Computed values

[r2SCAN] SnGe11 (C222, #21): V/N = 23.8 Å3/atom
[r2SCAN+rVV10] MgIrAs2Se6 (P21, #4): V/N = 23.3 Å3/atom
[r2SCAN] K2LiTa6O12(PO4)3 (P1, #1): V/N = 14.7 Å3/atom
[r2SCAN] BaGaF5 (P212121): V/N = 13.9 Å3/atom; vs expt.: volume = 14.02 Å³/atom (diffraction)
[PBEsol] Sc4LiCu (Cmmm, #65): V/N = 19.9 Å3/atom
[r2SCAN] YMg6Ag6 (Immm, #71): V/N = 19.9 Å3/atom
[r2SCAN] CsPbTeF (P-6m2, #187): V/N = 32.9 Å3/atom
[r2SCAN+rVV10] C15H11BF2N2 (C2/c, #15): V/N = 9.8 Å3/atom
[r2SCAN+rVV10] AmOAt (P4/nmm, #129): V/N = 25.9 Å3/atom
[r2SCANh] TiO2 (Pbcn, #60): V/N = 10.2 Å3/atom; vs expt.: TiO2 (P42/mnm): volume = 10.40 Å³/atom (diffraction)
[PBEsol] Pt8Sn (I4/mmm, #139): V/N = 15.4 Å3/atom
[r2SCAN] K2PaTe3O12 (R-3m, #166): V/N = 16.5 Å3/atom
[optB86b-vdW] alpha-quartz-type GaAsO4 (P3121): V/N = 13.7 Å3/atom; vs expt.: volume = 13.61 Å³/atom (173 K, diffraction)
[r2SCAN] FeSi-type ZrSb: V/N = 22.8 Å3/atom
[r2SCAN] Mo4Zr (I4/m): V/N = 16.7 Å3/atom
[PET-MAD-S 1.6+D3(BJ) (machine-learned potential)] In3GaP2As2 (Cmm2, #35): V/N = 25.2 Å3/atom